First-principles data

intermetallic YMgAgZn (F-43m, No. 216) by r2SCAN → CIELAB lightness L* 68, a* coordinate in CIELAB color space 18, CIELAB b* -5, chroma C* 19
Fe3VSe4 (P-4), at 300 K by r2SCAN → frequency ω at which the normalized cumulative κ_L reaches 50% 35 cm-1, frequency ω at which the normalized cumulative κ_L reaches 90% 73 cm-1
CeAg2In (Fm-3m) by PBEsol → V/N 21.4 Å^3/atom; vs measured: volume 22.45 Å³/atom (diffraction)
Ag4TeSe5 (I4/m, No. 87) by r2SCAN (remark: metallic, and in good metals electrons carry most of the heat) → bulk modulus divided by modulus of rigidity 3.03, longitudinal sound velocity v_L 3.69 km s⁻¹, transverse acoustic velocity 1.77 km s⁻¹, mean acoustic wave velocity 1.99 km s⁻¹, Debye temp. 211 K, minimum phonon thermal conductivity 0.51 W/m·K
GdPS (Pnma, No. 62), at 300 K by r2SCAN → median v_g (heat carriers, highest-κ direction) 2.0 km s⁻¹, median τ of heat-carrying phonons along the κ_max direction 13 ps
yttrium gold silicide Y3Au4Si4 (Immm, No. 71) by r2SCAN → interband contribution to ε_2 at 0.5 eV 42, interband contribution to ε_2 at 0.75 eV 17, interband contribution to ε_2 at 1 eV 21, interband contribution to ε_2 at 1.25 eV 21, interband contribution to ε_2 at 1.5 eV 24, interband contribution to ε_2 at 2 eV 20
intermetallic TiCoIrPt (Pmmm, No. 47) by r2SCAN → log-log slope of magnetic moment versus volume 1.40, B 241 GPa
amorphous Si56B34Mg10 oxide by r2SCAN (remark: a learned potential made the glass) → static relative permittivity ε_r 4.127
thallium indium iodide Tl3In2I5 (C2/m, No. 12), neutral vacancy on the I sublattice (next to 1 In and 5 Tl), 30-atom cell, from the pure elements by PBEsol (remark: doubtful) → defect formation enthalpy ΔH_f 2.62 eV
PbSeO3 (lead selenite) (P21/c, No. 14) by r2SCAN → energy above the hull (EAH) 0.0 meV atom⁻¹, cohesive energy 3.89 eV atom⁻¹, calculated density 6.91 g/cm3, formation energy per atom including spin-orbit coupling -1.046 eV atom⁻¹; vs measured: PbSeO3 (monoclinic, P21/m): density 7 g/cm³ (298 K), formation enthalpy -537.6 kJ/mol (298 K)
Ni6Cu2Al (P42/mnm) by r2SCAN + SOC → spin magnetization μ₀M 0.21 T
intermetallic CaLa4Sn15 (P4/mmm, No. 123) by r2SCAN → number of 5d electrons per lanthanum atom in filled states 2.4, mean energy of the filled lanthanum 5d states measured from the Fermi level -2.95 eV, number of 4f electrons per lanthanum atom in filled states 0.2, mean energy of the filled lanthanum 4f states measured from the Fermi level -1.21 eV, number of 5s electrons per tin atom in filled states 1.5, mean energy of the filled tin 5s states measured from the Fermi level -7.05 eV
intermetallic W4Ru2CoCu (Amm2, No. 38) by PET-OMat-S (machine-learned potential) → B_0 256 GPa
intermetallic Sc4IrAg (F-43m, No. 216) by r2SCAN → total DOS at the Fermi energy calculated with SOC 0.87 per eV per atom
rubidium potassium aluminum phosphide RbK2AlP2 (Ibam, No. 72) by r2SCAN+rVV10 → modulus of the potassium nuclear quadrupole coupling e²Qq/h 4.93 MHz, highest-frequency K NQR line 2.64 MHz, principal component of the electric field gradient at the aluminum site -0.34 ×10²¹ V/m², electric field gradient asymmetry η at the aluminum nucleus 0.78, modulus of the aluminum nuclear quadrupole coupling e²Qq/h 1.19 MHz, highest-frequency Al NQR line 0.326 MHz
vanadium molybdenum nitride V3Mo5N8 (P-3m1, No. 164), substitutional As impurity at the N site (next to 3 Mo and 3 V), 1 in 16 by vdW-DF-cx → density of electronic states g(E) within roughly 0.4 eV on either side of the Fermi level 0.478 states/eV per atom
Ba2CdGe2O7 (P-421m, No. 113) by r2SCAN+rVV10 → electron density-of-states effective mass 0.40 m_e, hole DOS mass 3.90 m_e, smallest vertical gap to the next band up among states near the conduction band edge 2.00 eV, minimum directional electron effective mass 0.38 m_e, maximum directional electron effective mass 0.45 m_e, energy separation between the CBM and the opposite-spin conduction band edge 0.00 eV
T′-La2CuO4 (I4/mmm) by r2SCAN+U → shear modulus G 65 GPa, Young's modulus of elasticity 169 GPa; vs measured: La2CuO4 (Cmce): shear modulus 63 GPa (ceramic, corrected to zero porosity), Young's modulus 161.1 GPa (ceramic, corrected to zero porosity)
Sc4GaC2Sb (P-6m2, No. 187) by PET-OMat-S (machine-learned potential) → modulus of rigidity (Hill average) 60.70 GPa, Hill Young's modulus E_H 148.2 GPa, elastic constant C11 183.3 GPa, elastic constant C12 63.27 GPa, elastic constant C13 28.11 GPa, elastic constant C33 193.1 GPa
bismuth molybdenum oxide Bi10Mo3O24 (C2, No. 5), substitutional N impurity at the O site, site 4c at 0.18 0.14 0.84, in the growth that favours it most by r2SCAN with HSE06 band edges (remark: further charges may be stable) → defect formation energy ΔH_D,q (q = +3, E_F = E_V) 0.68 eV, defect formation energy ΔH_D,q (q = +2, E_F = E_V) 0.95 eV, defect formation energy ΔH_D,q (q = +1, E_F = E_V) 2.13 eV, defect formation energy ΔH_D,q (q = 0, E_F = E_V) 3.43 eV, defect formation energy ΔH_D,q (q = -1, E_F = E_V) 4.29 eV
titanium gallium telluride Ti5Ga2Te2 (Cmce, No. 64) by r2SCAN → mean net atomic charge of Ti from Bader analysis 1.15 e, mean net atomic charge of Ga from Bader analysis -1.50 e, mean net atomic charge of Te from Bader analysis -1.37 e
intermetallic Pd5Pt2Cu4 (C2/m, No. 12) by r2SCAN → number of 4d electrons per palladium atom in filled states 9.4, mean energy of the filled palladium 4d states measured from the Fermi level -2.66 eV, number of 5d electrons per platinum atom in filled states 9.1, mean energy of the filled platinum 5d states measured from the Fermi level -2.94 eV, number of 3d electrons per copper atom in filled states 9.8, mean energy of the filled copper 3d states measured from the Fermi level -2.15 eV
Ag2BeSiS4 (I-4, No. 82) by r2SCAN → Frohlich constant for electrons 0.493, E_b (electron polaron) 22 meV, polaron mass for electrons 0.29 m_e, hole–LO-phonon Fröhlich coupling α_h 0.971, polaronic binding energy of a hole 44 meV, effective mass of the hole polaron 1.2 m_e
SnP2S6 (R3, No. 146) by r2SCAN + SOC → Seebeck coefficient α at 900 K without doping -106 uV/K
Mg (0001) on an YF3 (010) substrate by r2SCAN+rVV10 (remark: this method failed a lab check: a work of adhesion's change between two substrates) → interfacial work of separation 0.28 J/m², metal–substrate work of adhesion W_a (not exceeding 2σ_metal) 0.28 J/m², wetting angle 126 °
vanadium molybdenum manganese boride V2MoMn3B4 (Amm2, No. 38) by r2SCAN → 11 component of the elastic stiffness tensor in Voigt notation 418 GPa, 12 component of the elastic stiffness tensor in Voigt notation 149 GPa, 13 component of the elastic stiffness tensor in Voigt notation 130 GPa, 22 component of the elastic stiffness tensor in Voigt notation 454 GPa, 23 component of the elastic stiffness tensor in Voigt notation 81.0 GPa, 33 component of the elastic stiffness tensor in Voigt notation 466 GPa
intermetallic ScCu4Zn (F-43m, No. 216) by r2SCAN → unscreened Drude plasma energy 4.67 eV, lowest plasmon energy 12.54 eV, Q_LSP (−ε′/ε″) at 633 nm 0.52, solar absorptance at zero transmittance 36 %, visible transmittance T_vis at a film thickness of 10 nm 23 %, absorptive part ε_2 of the interband dielectric function averaged from 800 to 2500 nm 40
lead vanadium selenide PbV4Se8 (C2/m, No. 12) by r2SCAN → mean energy of the filled selenium 4p states measured from the Fermi level -2.99 eV
KBa2O(PO4) (I4/mcm, No. 140) by r2SCAN → V/N 16.8 Å^3/atom
chalcopyrite CuAlS2 (I-42d) by r2SCAN+D3 → formation energy from the elements -0.96 eV atom⁻¹
skutterudite CeFe4P12 by revPBE+D3 → unit cell dimension a 7.645 Å; vs measured: a = 7.792 Å (filled skutterudite, X-ray diffraction)
NbCl5 (niobium pentachloride) (P21/c, No. 14) by r2SCAN+rVV10 → principal component of the electric field gradient at the niobium site -9.33 ×10²¹ V/m², electric field gradient asymmetry η at the niobium nucleus 0.39, modulus of the niobium nuclear quadrupole coupling e²Qq/h 72.2 MHz, highest-frequency Nb NQR line 11.9 MHz